Simulation summary

Formula; Symmetry; Case; Functional; Remark; Result; observed
TaGaBa2O6; No. 123; under biaxial strain of +1.2% in the (100) plane; PBEsol; doubtful; lowest q = 0 optical phonon frequency ν_opt (minus sign if imaginary) 30.02 cm⁻¹; -
HfSiC2; R3m; -; MACE-MPA-0 (machine-learned potential); -; lowest q = 0 optical phonon frequency ν_opt (minus sign if imaginary) 65.98 cm⁻¹; -
GaInTe2; No. 123; -; PBEsol; -; lowest q = 0 optical phonon frequency ν_opt (minus sign if imaginary) 35.15 cm⁻¹; -
Pb2CGe; No. 156; -; PET-MAD-S 1.6 (machine-learned potential); -; lowest q = 0 optical phonon frequency ν_opt (minus sign if imaginary) 42.68 cm⁻¹; -
TiSiC2; No. 156; -; PBEsol; -; lowest q = 0 optical phonon frequency ν_opt (minus sign if imaginary) 200.4 cm⁻¹; -
Al2MoHf3N2; No. 156; -; MACE-MPA-0 (machine-learned potential); -; lowest q = 0 optical phonon frequency ν_opt (minus sign if imaginary) 52.07 cm⁻¹; -
MoVTaP3; No. 156; -; PET-OMat-S (machine-learned potential); -; lowest q = 0 optical phonon frequency ν_opt (minus sign if imaginary) 138.3 cm⁻¹; -
cubic perovskite HgCsF3; -; -; PBEsol; -; lowest q = 0 optical phonon frequency ν_opt (minus sign if imaginary) 57.64 cm⁻¹; -
BaPbHf2O6; P4/mmm; -4.5% biaxial strain in the (001) plane, other dimensions held; PBEsol; -; lowest q = 0 optical phonon frequency ν_opt (minus sign if imaginary) -118.0 cm⁻¹; -
Al2GaP3; No. 119; -0.8% uniaxial deformation along [001]; PBEsol; -; "lowest q = 0 optical phonon frequency ν_opt (minus sign if imaginary) 105.2 cm⁻¹; mean κ_lat (T = 300 K) 38.72 W m⁻¹ K⁻¹; lattice thermal conductivity perpendicular to the c axis at 300 K 43.29 W m⁻¹ K⁻¹; direction-averaged lattice contribution to the thermal conductivity at 300 K with every element isotopically pure 39.50 W m⁻¹ K⁻¹"; -
cassiterite (tin dioxide); -; under biaxial strain of -1.5% in the (001) plane; PBEsol; -; "lowest q = 0 optical phonon frequency ν_opt (minus sign if imaginary) 85.36 cm⁻¹; mean κ_lat (T = 300 K) 36.30 W m⁻¹ K⁻¹; lattice thermal conductivity perpendicular to the c axis at 300 K 31.94 W m⁻¹ K⁻¹; κ_L along the c axis at 300 K 45.00 W m⁻¹ K⁻¹; direction-averaged lattice contribution to the thermal conductivity at 300 K with every element isotopically pure 38.03 W m⁻¹ K⁻¹"; "unstrained SnO2 (P42/mnm): thermal conductivity 30.4 W/(m K) (328 K), thermal conductivity 98 W/(m K) (along c, 300 K); unstrained SnO2 (rutile, P42/mnm): thermal conductivity 55 W/(m K) (in the basal plane)"
L12 Cu3Pd; -; -; MEAM (force field); -; lowest q = 0 optical phonon frequency ν_opt (minus sign if imaginary) 124.8 cm⁻¹; -
NaNCS; No. 160; -; PET-OMAD-S (machine-learned potential); -; lowest q = 0 optical phonon frequency ν_opt (minus sign if imaginary) 69.83 cm⁻¹; -
omega-phase titanium; -; -1.5% biaxial strain in (0001), no Poisson relaxation; PBEsol; -; "lowest q = 0 optical phonon frequency ν_opt (minus sign if imaginary) 133.3 cm⁻¹; 300 K lattice-scattering resistivity in the basal plane 41.69 μΩ cm; e-ph resistivity at 300 K (I ∥ c) 42.67 μΩ cm; EPC constant λ 0.484; electron mean free path at 300 K 3.290 nm"; unstrained Ti (P63/mmc): resistivity 45.35 μΩ cm (single crystal, in the basal plane, 273 K), resistivity 48 μΩ cm (single crystal, along c, 273 K), electron–phonon coupling constant 0.38 (empirical, from tunnelling, Tc and specific heat)
AsAlNP; Pmm2; -; PET-MAD-S 1.6 (machine-learned potential); -; lowest q = 0 optical phonon frequency ν_opt (minus sign if imaginary) -379.9 cm⁻¹; -
B2 AlIr; No. 221; under biaxial strain of -1% in the (001) plane; r2SCAN; -; lowest q = 0 optical phonon frequency ν_opt (minus sign if imaginary) 298.3 cm⁻¹; -